Crystal & Space group & Case & Method & Remark & Result & lab value \\
\hline
Mg2PtAu & P4/mmm & - & DFT (r2SCAN) & - & EFG tensor eigenvalue Vzz for Mg -0.07 ×10²¹ V/m²; EFG asymmetry parameter η at the Mg site 0.50; magnitude of CQ(Mg) 0.330 MHz; maximum magnesium nuclear quadrupole resonance (NQR) frequency 0.095 MHz & - \\
SrCuSn2 & Cmcm & - & DFT (r2SCAN) & - & V/N 25.5 Å³ per atom & volume 25.24 Å³/atom (diffraction) \\
La4P2SeBr & P2/m & - & r2SCAN+rVV10 & - & La 5d PDOS per atom integrated over occupied states 2.1; lanthanum 5d band centre (filled states only, Fermi level at zero) -2.88 eV; La 4f PDOS per atom integrated over occupied states 0.2; lanthanum 4f band centre (filled states only, Fermi level at zero) -2.33 eV; P 3p PDOS per atom integrated over occupied states 3.7; phosphorus 3p band centre (filled states only, Fermi level at zero) -2.82 eV & - \\
UPt4Sn & F-43m & - & DFT (PBEsol) & doubtful & magnetic moment per atom 0.34 μ_B/atom & - \\
SrB2O4 & Pbcn & Cl incorporated on the O sublattice (Cl_O), Wyckoff 8d, x = 0.09, y = 0.24, z = 0.59, optimal growth conditions for forming this defect & r2SCAN with HSE06 band edges & - & formation energy ΔEf with the Fermi level at the center of the bandgap 2.73 eV & - \\
InGa2AlP4 & P-42m & biaxially strained by +1% in the (001) plane & DFT (PBEsol) & doubtful & ⟨ε∞⟩ 10.30; n∞ (orientational average) 3.209 & - \\
baddeleyite (ZrO2) & - & Hf-Mg pair (Hf_Zr–Mg_Zr) & hybrid DFT (HSE06) & the host may rearrange around Hf_Zr–Mg_Zr(+1) & E(+/0) - E_VBM 0.67 eV; E_CBM - E(+/0) 4.54 eV & - \\
beta-TeO3 & - & - & hybrid DFT (HSE06) & or more & minimum same-k energy spacing from the lowest conduction band to the next near the conduction band minimum in HSE06 3 eV & - \\
Ba2Gd2Co4O11 & P2/m & - & r2SCAN+U & - & maximum integrated spin magnetization within an atomic sphere 6.91 μB & - \\
Ni0.625Co0.375O & Fm-3m & random alloy & r2SCAN+U & - & V/N 9.3 Å³ per atom & - \\
Ba2H3I(10-11) slab & P-3m1 & - & r2SCAN+rVV10 & - & surface ionization energy 4.51 eV & - \\
Sr2RuIO6 & P-1 & - & DFT (r2SCAN) & - & V/N 15.6 Å³ per atom & - \\
hexagonal elpasolite Cs2NaAlF6 & - & - & DFT (r2SCAN) & - & ion-clamped dielectric constant 2.17; vibrational part of the static dielectric constant 3.93; refractive index (RI) 1.47; Δn 0.008; reflectivity below the band gap 0.036; αe 10.9 Å³ per formula unit & - \\
Pm4HgS2 & P63/mmc & - & r2SCAN+rVV10 & - & enthalpy of formation -1.42 eV per atom & - \\
Cd2HgS2Te & I-4m2 & - & SevenNet-l3i5 (machine-learned potential) & - & lowest zone-centre optic mode frequency (negative when imaginary) 33.48 cm-1 & - \\
film of ZrC on AlP (110) & - & - & r2SCAN with HSE06 band edges & this method failed a lab check: a barrier's change between two contacts on one III–V crystal; this method failed a lab check: a barrier's change between two nitrides or other such compounds on Si or Ge & ΦBn 0.53 eV; ΦBp 1.73 eV & - \\
La3CuO2S3 & Pnma & at 300 kelvin & DFT (r2SCAN) & - & median speed of heat-carrying phonons along the highest-κ direction 1.6 km s⁻¹; median relaxation time of heat-carrying phonons along the highest-κ direction 8.4 ps & - \\
Th6Mg23 & Fm-3m & (111) surface, ending in Mg over 4 Mg and, on the other side, ending in 3 Mg over 3 Th & DFT (r2SCAN) & - & average surface energy 1.01 J/m^2; mean direction-averaged surface stress (tensile positive) 0.6 N/m & - \\
WC-type RuB & - & at 600 kelvin & DFT (r2SCAN) & metallic, and in good metals electrons carry most of the heat; by r2SCAN, their part is 110 W/(m K) at 300 K; the lattice part leaves out scattering by electrons, so may be too high & a-axis phonon thermal conductivity κph 34 W/m·K; b-axis lattice thermal conductivity 34 W/m·K; lattice thermal conductivity κl in the c direction 51 W/m·K & - \\
Ga2SiS & I-42d & S interstitial (S_i) & r2SCAN with HSE06 band edges & further charges may be stable & no-phonon line energy for hole trapping by the defect in charge state -2 1.76 eV; dFC (hole capture, initial charge state -2) 0.86 eV; Eem (radiative h⁺ capture, initial charge -2) 0.90 eV; emission bandwidth at room temperature for hole capture by a center of charge -2 0.51 eV & - \\
Mg4Pd2Ga5 & P2/m & - & DFT (r2SCAN) & - & plasma frequency 5.76 eV; Fermi velocity vF (rms) 8.22 ×10⁵ m/s; ρλ 13.2 ×10⁻¹⁶ Ω m²; ħω_p,min 4.89 eV; maximum plasma energy ħω_p 6.71 eV; product of resistivity and electron mean free path along the most favourable axis 10.1 ×10⁻¹⁶ Ω m² & - \\
La3MgZn2 & P4/mmm & - & DFT (r2SCAN) & - & magnetic moment per atom 0.00 μ_B/atom & - \\
Ca3La2Ag3ScF18 & P3 & - & PBE0 & - & V/N 13.4 Å³ per atom & - \\
Cr4Ti5Si3O20 & P1 & - & r2SCAN+U & the magnetic order is undecided & maximum local moment m_max 2.42 μB; Js 0.14 T; ferromagnetic stabilization energy relative to the lowest competing magnetic order -36 meV per magnetic atom & - \\
La5Co2B6 & R-3m & - & DFT (r2SCAN) & - & modulus of rigidity 57.2 GPa; Young's modulus 136 GPa; Poisson's ratio (μ) 0.19; mass per unit volume 6.58 g cm⁻³; bulk modulus of elasticity 68.4 GPa; AU 1.2 & - \\
SrNi2RuGa4 & R-3m & - & DFT (r2SCAN) & - & EFG tensor eigenvalue Vzz for Sr -0.18 ×10²¹ V/m²; EFG asymmetry parameter η at the Sr site 0.00; magnitude of CQ(Sr) 1.33 MHz; maximum strontium nuclear quadrupole resonance (NQR) frequency 0.222 MHz; EFG tensor eigenvalue Vzz for Ni -0.46 ×10²¹ V/m²; EFG asymmetry parameter η at the Ni site 0.00 & - \\
ScZnIn2 & Cmcm & - & DFT (r2SCAN) & - & enthalpy of formation -0.33 eV per atom & - \\
NiCoCr4S8(310) slab & F-43m & terminated by a half layer of S, with Cr (out of NiCoCr2), a half layer of S, a half layer of Cr2S4, a half layer of S, NiCoCr (out of NiCoCr2), a half layer of S and Cr2S4 beneath, from the bulk band edges & DFT (r2SCAN) & - & surface electron affinity (EA) 5.57 eV & - \\
Sc6AsSe3S2 & C2/m & - & DFT (r2SCAN) & - & wavelength of the dip in R(λ) 490 nm; reflectance at the dip minimum 14 % & - \\
RbInMo2O8 & P-3m1 & - & DFT (r2SCAN) & has imaginary modes & highest infrared-active longitudinal optical mode frequency 976 cm-1 & - \\
CuAu-ordered InGaP2 & P-4m2 & - & DFT (r2SCAN) & - & implicit (volume expansion) part of the temperature derivative of the energy gap at room temperature -0.09 meV/K; thermal-expansion term of the zero-point band-gap renormalisation -28 meV; lattice-expansion term of the band-gap renormalisation at room temperature -41 meV & - \\
Eu2Co4AsP3 & Amm2 & - & HSEsol & doubtful & density of states within about 0.2 eV of the Fermi energy 0.298 states/eV per atom & - \\